r²SCAN+rVV10 gives tetragonal BiBrO (space group P4/nmm) a wavenumber of the lowest optical phonon at the Γ point of 62 1/cm, a highest Γ-point phonon frequency including LO–TO splitting of 526 1/cm and a mean polar phonon frequency of 68 1/cm.

DFT (r2SCAN) gives tetragonal GeS4Si (space group I-4) an electron effective mass m* of 0.94 m₀.

r²SCAN+U predicts that rhombohedral Cl6TcV (space group R3) has a mass density of 3.08 g/cm^3 and a formation energy with respect to competing phases of -41 meV atom⁻¹.

PET-OMat-S (machine-learned potential) predicts that trigonal Al2PSb (space group P3m1) ((0001) plane strained biaxially by -4.5%, remaining dimensions unchanged) has an elastic strain energy of 49.90 meV atom⁻¹ and an average in-plane normal stress (+ tensile, − compressive) of -7.564 GPa.

r²SCAN+U gives triclinic CoLi2MnO4 (space group P1) a maximum magnetic moment on an individual atom of 2.70 μ_B, a spontaneous magnetization of 0.51 T and an E(lowest non-FM order) − E(FM) of -4.6 meV per magnetic atom.

DFT (r2SCAN) predicts that hexagonal AcAgSn (space group P63/mmc) has an E_f of -0.70 eV/atom.

DFT (r2SCAN) predicts that BaCu2Ga (space group R-3m) has a photon-energy span of the optically clear window above the lowest-lying plasmon mode of 0.00 eV, a width of the photon-energy range with indefinite permittivity of 0.00 eV, a C* (CIE L*C*h) of 17, a L* of 81, an a* (CIE 1976 L*a*b*) of -2 and a b* (yellowness/blueness) of 17.

PET-OMAD-S+D3(BJ) (machine-learned potential) predicts that an ultrathin sheet of 1T-HfSe2 (space group P-3m1) (1 ML) has a cleaving energy of 0.71 J m-2.

r²SCAN+rVV10 predicts that Hf2Ir2BiAs (space group P-4m2) has an E_f of -0.80 eV/atom.

DFT-PBEsol predicts that trigonal InN2Sc (space group P3m1) has an atomic volume of 14.7 A^3/atom.

PBEsol+U+V (U and V by linear response) gives Fe2(SO4)2(OH)·H2O (space group P1) (element: Fe) an E_g (PBEsol+U+V) of 3.34 eV.

PBE+D3(BJ) gives perovskite KZnF3 (space group Pm-3m) (at 3 GPa) an atomic volume of 13.3 A^3/atom. Measurements on KZnF3 (Pm-3m) at ambient pressure find a volume of 13.29 Å³/atom (diffraction).

r²SCAN+rVV10 predicts that orthorhombic MoO2Cl2·H2O (space group Pmn21) has a net magnetic moment μ of 0.00 μ_B/atom.

DFT (r2SCAN) predicts that orthorhombic CdLiO4V (space group Cmcm) has a mass density of 4.53 g/cm^3, a formation energy with respect to competing phases of -10 meV atom⁻¹ and an E_coh of 4.91 eV/atom.

PET-OMAD-S (machine-learned potential) gives delafossite CuGaO2 (space group R-3m) a G_H of 55.51 GPa, an E_Hill of 149.5 GPa, a Poisson's ratio (Hill) of 0.346, a speed of sound (longitudinal, polycrystalline) of 6.130 km/s, a transverse elastic wave velocity in the polycrystal of 2.971 km/s and a Debye characteristic temperature from elastic data of 448.2 K.

r²SCAN+U gives AgMnIO6 (space group P312) an E_f of -0.85 eV/atom.

DFT (LDA) gives tetragonal GeMgN2 (space group I-42d) an orientationally averaged effective hole mass (harmonic average) of 0.568 m₀, a G_H of 82.71 GPa, an E_Hill of 212.7 GPa, a c11 of 255.7 GPa and a c12 of 109.1 GPa.

PET-OMAD-S (machine-learned potential) gives cubic Mg3Te4Zn (space group P-43m) an atomic volume of 32.0 A^3/atom.

DD-RSH-CAM with spin-orbit coupling gives rhombohedral I2Na4Te (space group R-3m) a calculated bandgap energy of 4.54 eV.

r²SCAN+rVV10 gives orthorhombic Hg3K2Se4 (space group Ibam) an electron effective mass m* of 0.22 m₀.

r²SCAN+rVV10 gives NaIrO3 (space group R-3) a mass density of 7.11 g/cm^3, a formation energy with respect to competing phases of 25 meV atom⁻¹ and an E_coh of 4.65 eV/atom.

DFT (r2SCAN) predicts that orthorhombic GeLi2O4Zn (space group Pmn21) has an atomic volume of 10.7 A^3/atom.

DFT (r2SCAN) predicts that cubic LaNiSn (space group P213) has a mass density of 7.18 g/cm^3, a formation energy with respect to competing phases of 40 meV atom⁻¹, an E_coh of 4.56 eV/atom and a DOS(E_F) of 0.32 per eV per atom.

DFT (r2SCAN) predicts that rhombohedral IMo3Te3 (space group R-3) has an E_f of -0.33 eV/atom.